Compound & Space group & Case & Functional & Result & experiment \\
\hline
GaAl$_{4}$As$_{2}$P$_{3}$ & I-4m2 & - & PBEsol & frequency of the lowest Γ-point optical mode (negative values denote imaginary frequencies) 70.52 cm-1; average linear CTE at room temperature 3.051 10⁻⁶/K; thermodynamic Grüneisen parameter γ$_{th}$ at room temperature 0.440; heat capacity at room temperature under constant pressure 215.0 J/(mol K); third-law entropy at 298.15 K 256.2 J/(mol K) & - \\
GaB2Sb3 & P3m1 & - & PET-OMAD-S (machine-learned potential) & frequency of the lowest Γ-point optical mode (negative values denote imaginary frequencies) 50.25 cm-1; average linear CTE at room temperature 4.416 10⁻⁶/K; thermodynamic Grüneisen parameter γ$_{th}$ at room temperature 0.612; heat capacity at room temperature under constant pressure 126.18 J/(mol K); third-law entropy at 298.15 K 165.84 J/(mol K) & - \\
double perovskite Ba$_{2}$ScSbO$_{6}$ & - & - & r2SCAN & frequency of the lowest Γ-point optical mode (negative values denote imaginary frequencies) 120.0 cm-1; average linear CTE at room temperature 8.026 10⁻⁶/K; thermodynamic Grüneisen parameter γ$_{th}$ at room temperature 1.556; heat capacity at room temperature under constant pressure 203.6 J/(mol K); third-law entropy at 298.15 K 220.0 J/(mol K) & - \\
ordered In$_{0.5}$Al$_{0.5}$Sb & Pmm2 & - & PBEsol & frequency of the lowest Γ-point optical mode (negative values denote imaginary frequencies) 33.37 cm-1; average linear CTE at room temperature 3.248 10⁻⁶/K; thermodynamic Grüneisen parameter γ$_{th}$ at room temperature 0.383; heat capacity at room temperature under constant pressure 47.08 J/(mol K); third-law entropy at 298.15 K 79.42 J/(mol K) & - \\
Mo$_{2}$WAl & P4/mmm & - & PET-OMAD-S (machine-learned potential) & frequency of the lowest Γ-point optical mode (negative values denote imaginary frequencies) 145.9 cm-1; average linear CTE at room temperature 6.884 10⁻⁶/K; thermodynamic Grüneisen parameter γ$_{th}$ at room temperature 1.790; heat capacity at room temperature under constant pressure 93.08 J/(mol K); third-law entropy at 298.15 K 121.68 J/(mol K) & - \\
antifluorite Rh$_{2}$As & - & - & PBEsol & frequency of the lowest Γ-point optical mode (negative values denote imaginary frequencies) 223.6 cm-1; average linear CTE at room temperature 7.772 10⁻⁶/K; thermodynamic Grüneisen parameter γ$_{th}$ at room temperature 1.994; heat capacity at room temperature under constant pressure 71.25 J/(mol K); third-law entropy at 298.15 K 90.54 J/(mol K) & - \\
SiO$_{2}$ (silicon(IV) oxide) & C222$_{1}$ & at 6 GPa & PBEsol & frequency of the lowest Γ-point optical mode (negative values denote imaginary frequencies) 53.97 cm-1; heat capacity at room temperature under constant pressure 44.40 J/(mol K); third-law entropy at 298.15 K 43.35 J/(mol K) & SiO2 (low quartz (α), P3121) at ambient pressure: heat capacity 44.39 J/(mol K) (298 K); SiO2 (phase not stated) at ambient pressure: standard entropy 41.84 J/(mol K) (298 K) \\
TaMoRhPt & Pmmm & - & PET-OMAD-S (machine-learned potential) & frequency of the lowest Γ-point optical mode (negative values denote imaginary frequencies) 119.3 cm-1; average linear CTE at room temperature 6.413 10⁻⁶/K; thermodynamic Grüneisen parameter γ$_{th}$ at room temperature 2.114; heat capacity at room temperature under constant pressure 96.16 J/(mol K); third-law entropy at 298.15 K 136.16 J/(mol K) & - \\
stannite-type AZTS (Ag2ZnSnS4) & - & - & PBEsol & frequency of the lowest Γ-point optical mode (negative values denote imaginary frequencies) 44.60 cm-1; average linear CTE at room temperature 4.103 10⁻⁶/K; thermodynamic Grüneisen parameter γ$_{th}$ at room temperature 0.472; heat capacity at room temperature under constant pressure 184.64 J/(mol K); third-law entropy at 298.15 K 291.84 J/(mol K) & - \\
HfTaC$_{2}$ & P4/mmm & - & PET-OMAD-S (machine-learned potential) & frequency of the lowest Γ-point optical mode (negative values denote imaginary frequencies) 152.3 cm-1; average linear CTE at room temperature 6.135 10⁻⁶/K; basal-plane linear expansion coefficient α$_{⊥}$ at room temperature 6.257 10⁻⁶/K; linear thermal expansion coefficient parallel to the c axis at room temperature 5.893 10⁻⁶/K; thermodynamic Grüneisen parameter γ$_{th}$ at room temperature 1.834; heat capacity at room temperature under constant pressure 75.16 J/(mol K) & HfTaC2 (alloy, Fm-3m): linear thermal expansion coefficient 7.41 10⁻⁶/K (95.7% dense, 298 to 2273 K) \\
B11 TiAu & P4/nmm & - & r2SCAN & frequency of the lowest Γ-point optical mode (negative values denote imaginary frequencies) 100.5 cm-1; average linear CTE at room temperature 9.862 10⁻⁶/K; thermodynamic Grüneisen parameter γ$_{th}$ at room temperature 1.961; heat capacity at room temperature under constant pressure 48.48 J/(mol K); third-law entropy at 298.15 K 71.08 J/(mol K) & - \\
SnPbSi2O8 & P2/m & - & PBEsol & frequency of the lowest Γ-point optical mode (negative values denote imaginary frequencies) 98.08 cm-1; average linear CTE at room temperature 4.813 10⁻⁶/K; thermodynamic Grüneisen parameter γ$_{th}$ at room temperature 1.108; heat capacity at room temperature under constant pressure 213.0 J/(mol K); third-law entropy at 298.15 K 198.1 J/(mol K) & - \\
TaPt & P4/mmm & - & PET-OMAD-S (machine-learned potential) & frequency of the lowest Γ-point optical mode (negative values denote imaginary frequencies) 112.6 cm-1; average linear CTE at room temperature 7.694 10⁻⁶/K; basal-plane linear expansion coefficient α$_{⊥}$ at room temperature 13.06 10⁻⁶/K; linear thermal expansion coefficient parallel to the c axis at room temperature -3.032 10⁻⁶/K; thermodynamic Grüneisen parameter γ$_{th}$ at room temperature 2.153; heat capacity at room temperature under constant pressure 48.96 J/(mol K) & - \\
InGa$_{3}$Al$_{2}$As$_{6}$ & Pmm2 & - & PBEsol & frequency of the lowest Γ-point optical mode (negative values denote imaginary frequencies) 46.83 cm-1; average linear CTE at room temperature 4.825 10⁻⁶/K; thermodynamic Grüneisen parameter γ$_{th}$ at room temperature 0.606; heat capacity at room temperature under constant pressure 276.2 J/(mol K); third-law entropy at 298.15 K 392.6 J/(mol K) & - \\
NiAs-type NiTe & P63/mmc & - & PBEsol & frequency of the lowest Γ-point optical mode (negative values denote imaginary frequencies) 101.8 cm-1; average linear CTE at room temperature 13.97 10⁻⁶/K; basal-plane linear expansion coefficient α$_{⊥}$ at room temperature 12.68 10⁻⁶/K; linear thermal expansion coefficient parallel to the c axis at room temperature 16.56 10⁻⁶/K; thermodynamic Grüneisen parameter γ$_{th}$ at room temperature 2.170; heat capacity at room temperature under constant pressure 50.36 J/(mol K) & linear thermal expansion coefficient 15 10⁻⁶/K (300 K), heat capacity 12.22 cal/(mol K) (300 K) \\
Al$_{4}$N$_{3}$P & Cm & - & PBEsol & frequency of the lowest Γ-point optical mode (negative values denote imaginary frequencies) 140.7 cm-1; average linear CTE at room temperature 3.813 10⁻⁶/K; thermodynamic Grüneisen parameter γ$_{th}$ at room temperature 0.748; heat capacity at room temperature under constant pressure 140.00 J/(mol K); third-law entropy at 298.15 K 112.32 J/(mol K) & - \\
Ge$_{3}$TiO$_{8}$ & P2/m & - & PBEsol & frequency of the lowest Γ-point optical mode (negative values denote imaginary frequencies) 102.6 cm-1; average linear CTE at room temperature 6.431 10⁻⁶/K; thermodynamic Grüneisen parameter γ$_{th}$ at room temperature 1.407; heat capacity at room temperature under constant pressure 214.9 J/(mol K); third-law entropy at 298.15 K 183.4 J/(mol K) & - \\
Ga$_{2}$BSb$_{3}$ & P3m1 & - & PBEsol & frequency of the lowest Γ-point optical mode (negative values denote imaginary frequencies) 39.24 cm-1; average linear CTE at room temperature 6.833 10⁻⁶/K; basal-plane linear expansion coefficient α$_{⊥}$ at room temperature 7.113 10⁻⁶/K; linear thermal expansion coefficient parallel to the c axis at room temperature 6.273 10⁻⁶/K; thermodynamic Grüneisen parameter γ$_{th}$ at room temperature 0.836; heat capacity at room temperature under constant pressure 137.28 J/(mol K) & - \\
SrAl$_{2}$C$_{2}$ & P-3m1 & - & PET-OMAD-S (machine-learned potential) & frequency of the lowest Γ-point optical mode (negative values denote imaginary frequencies) 142.3 cm-1; average linear CTE at room temperature 7.232 10⁻⁶/K; basal-plane linear expansion coefficient α$_{⊥}$ at room temperature 5.286 10⁻⁶/K; linear thermal expansion coefficient parallel to the c axis at room temperature 11.12 10⁻⁶/K; thermodynamic Grüneisen parameter γ$_{th}$ at room temperature 1.101; heat capacity at room temperature under constant pressure 95.75 J/(mol K) & - \\
AuAlSe$_{2}$ & P4$_{2}$/m & - & r2SCAN & frequency of the lowest Γ-point optical mode (negative values denote imaginary frequencies) 44.53 cm-1; average linear CTE at room temperature 3.264 10⁻⁶/K; basal-plane linear expansion coefficient α$_{⊥}$ at room temperature 3.050 10⁻⁶/K; linear thermal expansion coefficient parallel to the c axis at room temperature 3.693 10⁻⁶/K; thermodynamic Grüneisen parameter γ$_{th}$ at room temperature 0.079; heat capacity at room temperature under constant pressure 92.36 J/(mol K) & - \\
NaAlSi & P4/nmm & - & PET-OMAD-S (machine-learned potential) & frequency of the lowest Γ-point optical mode (negative values denote imaginary frequencies) 123.8 cm-1; average linear CTE at room temperature 21.15 10⁻⁶/K; basal-plane linear expansion coefficient α$_{⊥}$ at room temperature 17.45 10⁻⁶/K; linear thermal expansion coefficient parallel to the c axis at room temperature 28.55 10⁻⁶/K; thermodynamic Grüneisen parameter γ$_{th}$ at room temperature 1.293; heat capacity at room temperature under constant pressure 69.81 J/(mol K) & - \\
Bi2Se3 & P21/m & - & PBEsol & frequency of the lowest Γ-point optical mode (negative values denote imaginary frequencies) 30.88 cm-1; average linear CTE at room temperature 13.61 10⁻⁶/K; thermodynamic Grüneisen parameter γ$_{th}$ at room temperature 0.752; heat capacity at room temperature under constant pressure 123.15 J/(mol K); third-law entropy at 298.15 K 238.20 J/(mol K) & Bi2Se3 (R-3m): linear thermal expansion coefficient 13.67 10⁻⁶/K (at 270 K, by x-ray diffraction, on a powder), Grüneisen parameter 1.4, heat capacity 124.3 J/(mol K) (298 K), standard entropy 57.3 cal/(mol K) (298 K) \\
Cr3Si-type Nb$_{3}$Rh & - & - & PBEsol & frequency of the lowest Γ-point optical mode (negative values denote imaginary frequencies) 108.4 cm-1; average linear CTE at room temperature 5.674 10⁻⁶/K; thermodynamic Grüneisen parameter γ$_{th}$ at room temperature 1.550; heat capacity at room temperature under constant pressure 97.60 J/(mol K); third-law entropy at 298.15 K 133.24 J/(mol K) & - \\
Zr$_{2}$CN & R-3m & - & PBEsol & frequency of the lowest Γ-point optical mode (negative values denote imaginary frequencies) 172.9 cm-1; average linear CTE at room temperature 5.779 10⁻⁶/K; basal-plane linear expansion coefficient α$_{⊥}$ at room temperature 5.774 10⁻⁶/K; linear thermal expansion coefficient parallel to the c axis at room temperature 5.790 10⁻⁶/K; thermodynamic Grüneisen parameter γ$_{th}$ at room temperature 1.673; heat capacity at room temperature under constant pressure 78.16 J/(mol K) & - \\